Crystal & Space group & System & Theory & Remark & Result & observed \\
\hline
Ca4Hf3TiO12 & R-3 & - & r2SCAN meta-GGA & - & net spin moment 0.00 Bohr magnetons per atom & - \\
Gd on AlAs(001) & - & - & r2SCAN meta-GGA & - & interfacial energy γ -2.81 J m⁻² & - \\
Hf2Zr2S3Se5 & P3m1 & +1.5% biaxial strain in the (0001) plane & rVV10 & - & volume per atom 25.3 Å3/atom & - \\
triclinic PtS₆Cl₂ & P-1, triclinic & - & r2SCAN+rVV10 & - & energy above the convex hull 63 meV atom⁻¹; crystal binding energy relative to isolated atoms 3.25 eV atom⁻¹; crystal density 3.70 g/cm^3; formation energy with SOC -0.220 eV atom⁻¹ & - \\
tetragonal PtNiZr₄ & I422, tetragonal & - & r2SCAN meta-GGA & - & electron occupation of the 4d subshell per zirconium atom 3.1; centre of gravity of the occupied Zr 4d states with respect to the Fermi energy -1.55 eV; electron occupation of the 3d subshell per nickel atom 8.8; centre of gravity of the occupied Ni 3d states with respect to the Fermi energy -2.14 eV; electron occupation of the 5d subshell per platinum atom 8.8; centre of gravity of the occupied Pt 5d states with respect to the Fermi energy -4.44 eV & - \\
MgFeIr4Ga2 & P4/mmm & - & r2SCAN meta-GGA & - & DOS(E_F) 0.16 per eV per atom & - \\
monoclinic Mg₂GeSi₂O₈ & C2/m, monoclinic & neutral V(O) center (site 2 of 4), cell size N_atoms = 26 & HSE06 hybrid DFT & - & calculated largest spacing between adjacent energy levels near the Fermi level 5.013 eV; calculated energy separation between the highest filled and lowest empty states 5.013 eV & - \\
tetragonal CaLiP & P4/nmm, tetragonal & - & GGA-PBEsol & - & conduction-band effective mass 0.20 m₀ & - \\
La3Y4S8 & C2/m & (110) surface, ending in half a plane of La2Y over 4 S & r2SCAN meta-GGA & - & workfunction 2.57 eV & - \\
tetragonal InPd₁₄Sb & P4/mmm, tetragonal & - & r2SCAN meta-GGA & - & DOS(E_F) 0.88 per eV per atom & - \\
hexagonal Sc₂PBi & P6₃/mmc, hexagonal & - & DFT-LDA & doubtful: it relaxed to a cell whose proportions differ from the given one's by over 8% & volume per atom 21.2 Å3/atom & - \\
orthorhombic NiMn₃ & Pmmn, orthorhombic & - & r2SCAN meta-GGA & - & net spin moment 0.00 Bohr magnetons per atom & - \\
hexagonal ZnPdHo & P-62m, hexagonal & - & r2SCAN meta-GGA & - & resistivity–mean free path product along the worst axis 20.4 ×10⁻¹⁶ Ω m² & - \\
orthorhombic FeCrNb & Imma, orthorhombic & - & r2SCAN meta-GGA & - & shear modulus 79.4 GPa; Young's modulus 209 GPa; negative ratio of transverse to axial strain 0.32; crystal density 8.12 g/cm^3; bulk modulus 189 GPa; universal anisotropy index A^U 0.10 & - \\
LiRh2O4 & P2/m & (001) surface & r2SCAN meta-GGA & - & workfunction 4.10 eV & - \\
triclinic C₂₆H₃₀Co₂N₁₆O₆ & P-1, triclinic & - & HSE06 hybrid DFT & - & calculated direct gap E_g^dir 2.11 eV & - \\
Bi2ScO4Cl & P4/mmm & - & HSE06 hybrid DFT & - & calculated direct gap E_g^dir 2.90 eV; calculated energy gap including spin-orbit interaction 2.44 eV; calculated smallest direct gap including spin–orbit coupling (SOC) 2.68 eV & - \\
tetragonal UNa₂F₈ & I4/mmm, tetragonal & +2.4% isotropic strain within the (001) plane & r2SCAN+D3(BJ)+SOC & - & strain energy 2.153 meV atom⁻¹; mean in-plane stress (negative in compression) 0.962 GPa & - \\
wurtzite GaN & P6₃mc, hexagonal & nearest-neighbor Zn(Ga)–V(Ga) pair & r2SCAN meta-GGA & Zn_Ga–v_Ga(-4) may not be converged; Zn_Ga–v_Ga can rearrange into a lower defect & lowest energy found relative to the nearest-neighbour configuration for defects 4.5 Å apart in charge state -4 -0.62 eV & - \\
Cs2RbMnO4 & Imm2 & - & r2SCAN+U & - & volume per atom 22.7 Å3/atom & - \\
tetragonal ZrPbO₄ & I4₁md, tetragonal & - & r2SCAN meta-GGA & - & average on-site force constant of Pb 321 N/m; average on-site force constant of Zr 277 N/m; average on-site force constant of O 172 N/m & - \\
Sn2IF3 & Cmcm & electrons & r2SCAN + SOC & - & highest power factor normalised by the relaxation time at 300 K 17 ×10¹⁰ W/(m K² s); highest power factor normalised by the relaxation time at 600 K 47 ×10¹⁰ W/(m K² s); highest power factor normalised by the relaxation time at 900 K 71 ×10¹⁰ W/(m K² s) & - \\
Mg2BeTa6O11 & P3m1 & - & r2SCAN meta-GGA & - & formation enthalpy -2.61 eV atom⁻¹ & - \\
cubic GeSe & - & n-type carriers & HSE06 + SOC & - & S at carrier concentration 1e+18 cm⁻³ and T = 600 K 28 μV/K; S at carrier concentration 1e+19 cm⁻³ and T = 600 K -242 μV/K; S at carrier concentration 1e+20 cm⁻³ and T = 600 K -165 μV/K; S at carrier concentration 1e+21 cm⁻³ and T = 600 K -91 μV/K & - \\
monoclinic Pd₂Y₆O & P2₁/c, monoclinic & - & r2SCAN meta-GGA & - & ⟨V_Bader⟩(Y) 21.3 Å³; ⟨V_Bader⟩(Pd) 37.9 Å³; ⟨V_Bader⟩(O) 14.4 Å³ & - \\
hexagonal Sc₂GeTe & P6₃/mmc, hexagonal & - & r2SCAN meta-GGA & - & lattice constant a 4.020 Å; unit cell dimension c 13.38 Å; crystal density 5.146 g/cm^3; nearest-neighbor distance averaged over all atoms 2.800 Å; shortest interatomic distance involving Sc 2.733 Å & - \\
tetragonal MgO & P4/mmm, tetragonal & spin polarisation off & r2SCAN+rVV10 & - & volume per atom 15.5 Å3/atom & MgO (Fm-3m): volume = 9.33 Å³/atom (diffraction) \\
orthorhombic TaO₅As & Pnma, orthorhombic & (100) surface plane & r2SCAN meta-GGA & - & γ_surf 0.82 J m⁻² & - \\
cryolite-type CuNa₃F₆ & P2₁/c, monoclinic & - & r2SCAN meta-GGA & - & Cu–F nearest-neighbor distance 1.88 Å; Na–F nearest-neighbor distance 2.21 Å & - \\
Ni(UO2)2(AsO4)2·12H2O & P-1 & - & r2SCAN+U+rVV10 & - & calculated direct gap E_g^dir 2.40 eV; calculated energy gap including spin-orbit interaction 2.25 eV & - \\
orthorhombic PdSc & Pnma, orthorhombic & - & r2SCAN meta-GGA & - & stiffness matrix element C44 34.1 GPa; stiffness matrix element C55 34.9 GPa; stiffness matrix element C66 46.2 GPa & - \\
trigonal Pd₂LaBaP₂ & P-3m1, trigonal & (11-20) surface plane, film 4.2 angstroms in thickness & r2SCAN+SOC & doubtful: it includes the strain energy of another functional's geometry & γ_surf 1.09 J m⁻² & - \\